Simulation summary

r²SCAN+rVV10 gives orthorhombic SrPtSn (Pnma) an enthalpy of formation of -0.94 eV atom⁻¹.

r2SCAN gives tetragonal CaTcAsH (P4/nmm) an enthalpy of formation of -0.68 eV atom⁻¹.

r2SCAN predicts that HoRhCuSi2 (I-4m2) has an enthalpy of formation of -0.85 eV atom⁻¹.

r2SCAN gives Zr3Be2C4 (R-3m) an enthalpy of formation of -0.71 eV atom⁻¹.

In the lab, MnCl2 (CdCl2 type, R-3m) shows a formation enthalpy of -115.2 kcal/mol (298 K). r²SCAN+U+rVV10 gives orthorhombic MnCl<sub>2</sub> (manganese(II) chloride) (Pbcn) an enthalpy of formation of -1.63 eV atom⁻¹.

PBE gives CoPt (P4/mmm) (3 + 3 superlattice) an enthalpy of formation of -0.01 eV atom⁻¹.

When CoAl (Pm-3m) is measured, the formation enthalpy is -110 kJ/mol (thermochemical measurement). PBEsol gives B2 CoAl (Pm-3m) an enthalpy of formation of -0.62 eV atom⁻¹.

r2SCAN gives NaMg4V3O12 (I-42d) an enthalpy of formation of -2.80 eV atom⁻¹.

PBE gives orthorhombic NiPdS<sub>2</sub> (Pmmm) an enthalpy of formation of -0.37 eV atom⁻¹.

r2SCAN predicts that alpha-BaHf(PO<sub>4</sub>)<sub>2</sub> has an enthalpy of formation of -3.10 eV atom⁻¹.

r2SCAN gives LuMg2In (P4/mmm) an enthalpy of formation of -0.29 eV atom⁻¹.

r²SCAN+rVV10 predicts that cubic Zn<sub>3</sub>BeTe<sub>4</sub> (P-43m) has an enthalpy of formation of -0.50 eV atom⁻¹.

r2SCAN predicts that orthorhombic TiPtAu<sub>2</sub> (Pmmn) has an enthalpy of formation of -0.53 eV atom⁻¹.

r²SCAN+U gives tetragonal Ag<sub>2</sub>MnOF<sub>4</sub> (P4/m) an enthalpy of formation of -1.69 eV atom⁻¹.

HSE06+D3 gives tetragonal HgCdBr<sub>4</sub> (I-4) an enthalpy of formation of -0.72 eV atom⁻¹.

r2SCAN gives tetragonal LaPdGa<sub>6</sub> (P4/mmm) an enthalpy of formation of -0.58 eV atom⁻¹.

r²SCAN+rVV10 gives rhombohedral Ba<sub>3</sub>P<sub>2</sub>S<sub>8</sub> (barium orthothiophosphate) (R-3m) an enthalpy of formation of -1.48 eV atom⁻¹.

r²SCAN+D4 predicts that L-antimony(III) oxyfluoride has an enthalpy of formation of -1.90 eV atom⁻¹.

r²SCAN+rVV10 gives monoclinic Ba<sub>8</sub>Ge<sub>8</sub>H<sub>3</sub> (Pm) an enthalpy of formation of -0.69 eV atom⁻¹.

In the lab, SnO2 (P42/mnm) shows a formation enthalpy of -138.8 kcal/mol (rutile). MACE-MPA-0 (machine-learned potential) gives rutile tin dioxide (P4<sub>2</sub>/mnm) (rutile-type starting structure) an enthalpy of formation of -1.82 eV atom⁻¹.

r2SCAN gives tetragonal BaCd<sub>2</sub>Bi<sub>2</sub> (I4/mmm) an enthalpy of formation of -0.53 eV atom⁻¹.

r²SCAN+rVV10 gives Zn4SbPI2 (P21) an enthalpy of formation of -0.32 eV atom⁻¹.

PBEsol predicts that cubic AgIr<sub>2</sub>S<sub>4</sub> (Fd-3m) has an enthalpy of formation of -0.38 eV atom⁻¹.

r2SCAN predicts that orthorhombic Pa<sub>2</sub>Ru<sub>2</sub>Sn (Cmmm) has an enthalpy of formation of -0.63 eV atom⁻¹.

r²SCAN+rVV10 predicts that orthorhombic PbSnS<sub>2</sub> (Pmc2<sub>1</sub>) has an enthalpy of formation of -0.60 eV atom⁻¹.

r2SCAN gives hexagonal Zr<sub>2</sub>CuC (P6<sub>3</sub>/mmc) an enthalpy of formation of -0.45 eV atom⁻¹.

r2SCAN gives cubic Ca<sub>3</sub>Ni<sub>4</sub>In<sub>4</sub> (I-43m) an enthalpy of formation of -0.36 eV atom⁻¹.

PBE gives tetragonal CrPtAu (P4mm) an enthalpy of formation of -0.16 eV atom⁻¹.

r2SCAN predicts that Sr2As2O2Se3 (C2) has an enthalpy of formation of -1.60 eV atom⁻¹.

When RuSe2 (Pa-3) is measured, the formation enthalpy is -38.6 kcal/mol (298 K). r2SCAN predicts that RuSe2 (P42/mnm) has an enthalpy of formation of -0.21 eV atom⁻¹.

r²SCAN+rVV10 gives LiInSe2 (R-3m) an enthalpy of formation of -0.99 eV atom⁻¹.

r²SCAN+rVV10 predicts that monoclinic CuCrO(AsO<sub>4</sub>) (C2/c) has an enthalpy of formation of -1.54 eV atom⁻¹.